SnCoCu2S4 (No. 121) was studied in r2SCAN+rVV10, where its formation energy equals -0.47 eV/atom.

Within r²SCAN, LaRh2PdB (P4/mmm) is found to have a free-carrier plasma energy without interband screening of 2.79 eV, a minimum Drude plasma frequency over polarization directions of 2.35 eV, a lowest bulk plasmon energy of 13.14 eV, a solar-weighted absorptance of an optically thick sample of 49 %, a daylight transmission at 10 nm thickness of 17 % and a bandwidth of hyperbolic dispersion of 0.00 eV.

Within r2SCAN+D3(BJ), AlIn2BP4 (No. 121) is found to have a direction-averaged optical dielectric constant of 9.680 and an orientationally averaged refractive index in the long-wavelength limit of 3.111.

C9H6AuClN3PS3 (No. 2) was studied in r2SCAN+rVV10, where its computed smallest valence-to-conduction band separation at the same k-point equals 3.20 eV and its computed band gap in the presence of spin-orbit coupling equals 3.12 eV.

Pd3MgCa2Ge4 (No. 115) was studied in r²SCAN, where its number of 4d electrons per palladium atom in filled states equals 9.3, its EF-referenced center of mass of the occupied Pd 4d partial DOS equals -3.56 eV, its number of 4s electrons per germanium atom in filled states equals 1.6, its EF-referenced center of mass of the occupied Ge 4s partial DOS equals -8.56 eV, its number of 4p electrons per germanium atom in filled states equals 3.2 and its EF-referenced center of mass of the occupied Ge 4p partial DOS equals -2.81 eV.

Within r2SCAN+rVV10, Sr2ZnO2Cl2 (C2/m) is found to have a mean bond length between the Sr site and its 3 nearest neighbours of 2.419 Å.

Ca2SiO4 (P21/m) was studied in r²SCAN (remark: has imaginary modes; without LO-TO splitting), where its top zone-centre optical mode equals 975 cm-1.

Ca2Ba2P2Se (No. 139) was studied in HSE06 with spin–orbit coupling, where its intrinsic Seebeck coefficient along the a axis at 600 K equals -642 uV/K, its intrinsic Seebeck coefficient along the a axis at 900 K equals -434 uV/K, its Sc (undoped, 600 K) equals 756 uV/K and its Sc (undoped, 900 K) equals 550 uV/K.

Within HSE06, HfCdCu2Se2Te2 (No. 42) is found to have a computed minimum direct band gap of 1.694 eV.

Sn2IrNi (No. 51) was studied in r²SCAN, where its free-carrier plasma energy without interband screening equals 5.59 eV, its minimum Drude plasma frequency over polarization directions equals 4.85 eV, its lowest bulk plasmon energy equals 15.76 eV, its plasmonic figure of merit −ε′/ε″ at 633 nm equals 0.43, its solar-weighted absorptance of an optically thick sample equals 38 % and its daylight transmission at 10 nm thickness equals 32 %.

Within r2SCAN+D3(BJ), Ga2Se2Te (No. 109) is found to have a computed minimum direct band gap of 2.206 eV.

Within GW (G0W0 from r2SCAN), Mg2Si (No. 225) is found to have a computed smallest valence-to-conduction band separation at the same k-point of 2.68 eV, a quasiparticle weight at the valence band maximum of 0.75 and a spectral weight of the quasiparticle peak at the CBM of 0.77. Measurements on it find a smallest direct gap of 2.17 eV (roughly, at 77 K, by reflectivity).

SnP2O6 (No. 20) was studied in r²SCAN, where its number of 2p electrons per oxygen atom in filled states equals 4.9 and its normalized first moment of the occupied O 2p projected density of states about the VBM equals -3.99 eV.

Within r²SCAN, SrBiO5As (No. 2) is found to have a highest LO frequency of the IR-active modes of 875 cm-1.

Within r²SCAN, MoGa2O6 (No. 136) is found to have an in-plane (ab) electron effective mass of 1.3 m_0 and a me*[001] of 0.40 m_0.

Within r²SCAN, Al4Au3PtY2 (No. 115) is found to have an EFG Vzz (Y) of 2.90 ×10²¹ V/m² and an asymmetry parameter of the electric field gradient at Y of 0.29.

Within PBEsol, Hf2SiNi4Ge4 (No. 71) is found to have a lowest zone-center optical phonon frequency (negative if imaginary) of -90.67 cm-1.

the half-Heusler PdYSb (100) surface was studied in r2SCAN+rVV10, where its surface electron affinity at the semilocal level equals 3.41 eV and its surface ionization energy (IE) calculated with a semilocal XC functional equals 3.69 eV.

Within r²SCAN, CuRhCa2 (No. 11) is found to have a bandwidth of hyperbolic dispersion of 0.00 eV and an absorptive part ε2 of the interband dielectric function averaged from 800 to 2500 nm of 29.

BiCaLiF6 (No. 163) was studied in HSE06, where its computed smallest valence-to-conduction band separation at the same k-point equals 6.62 eV, its computed band gap in the presence of spin-orbit coupling equals 5.60 eV and its computed direct gap Eg,dir with spin-orbit coupling included equals 5.61 eV.

Migration of the Cl vacancy in Rb6Cl5 (No. 12) (ion charge: -1, path: the easiest) was studied in r2SCAN+rVV10 on a learned potential's paths, where its migration barrier equals 0.94 eV.

In2Ti (No. 65) was studied in r²SCAN, where its free-carrier plasma energy without interband screening equals 3.36 eV, its minimum Drude plasma frequency over polarization directions equals 2.77 eV, its lowest bulk plasmon energy equals 13.16 eV, its solar-weighted absorptance of an optically thick sample equals 45 %, its daylight transmission at 10 nm thickness equals 22 % and its bandwidth of hyperbolic dispersion equals 0.00 eV.

Within PET-OMAD-S (machine-learned potential), CuAgBa2S4 (No. 12) (with the lattice vectors of Sr2AgCuS4) is found to have a lowest zone-center optical phonon frequency (negative if imaginary) of -66.42 cm-1.

Within r²SCAN, Sc2MgS4 (No. 227) (at a temperature of 600 K) is found to have a median mean free path of heat-carrying phonons of 56 nm, a thermal-conductivity-weighted median phonon group velocity of 3.2 km/s and a τ_median of heat-conducting phonons of 12 ps.